Computed values

Formula	Symmetry	Case	experiment	Functional	Result
Zn3Se2S	Cc, monoclinic	-	-	HSE06	calculated min. direct gap 2.68 eV; bandgap calculated with spin–orbit coupling (SOC) 2.59 eV
InSnO3	P-31m	-	-	HSE06	calculated min. direct gap 2.50 eV
BiB3O6	Pca21, orthorhombic	-	BiB3O6 (C2): band gap 4.55 eV (single crystal)	GW (G0W0 from r2SCAN)	calculated min. direct gap 6.17 eV; quasiparticle residue at the top of the valence band 0.79; QP renormalization factor Z_CBM 0.84; bandgap calculated with spin–orbit coupling (SOC) 5.02 eV; calculated direct band gap with SOC 5.10 eV
Fr3H2I	P-3m1	-	-	r2SCAN+rVV10	calculated min. direct gap 2.69 eV; bandgap calculated with spin–orbit coupling (SOC) 2.59 eV; calculated direct band gap with SOC 2.66 eV
spinel CdSc2S4	-	on the r2SCAN structure	band gap 2.3 eV (spinel)	G0W0 from HSE06	calculated min. direct gap 2.66 eV
SrCaAs2	P-62m, hexagonal	-	-	GW (G0W0 from r2SCAN)	calculated min. direct gap 1.88 eV; quasiparticle residue at the top of the valence band 0.77; QP renormalization factor Z_CBM 0.78; bandgap calculated with spin–orbit coupling (SOC) 0.95 eV; calculated direct band gap with SOC 1.84 eV
SrSiO3	P-1, triclinic	-	-	HSE06	calculated min. direct gap 6.48 eV
Cd4Al6PoO12	I-43m, cubic	-	-	HSE06	calculated min. direct gap 3.34 eV; bandgap calculated with spin–orbit coupling (SOC) 2.87 eV; calculated direct band gap with SOC 2.87 eV
NaPdPtO4	Imma, orthorhombic	-	-	HSE06	calculated min. direct gap 2.27 eV
NiV2(PO4)3	P-1, triclinic	-	-	HSE06	calculated min. direct gap 1.40 eV
Mg2PH	R-3m	-	-	HSE06	calculated min. direct gap 3.58 eV; bandgap calculated with spin–orbit coupling (SOC) 2.66 eV
AuScSnS3	Pnma, orthorhombic	-	-	r2SCAN	calculated min. direct gap 1.27 eV; bandgap calculated with spin–orbit coupling (SOC) 0.31 eV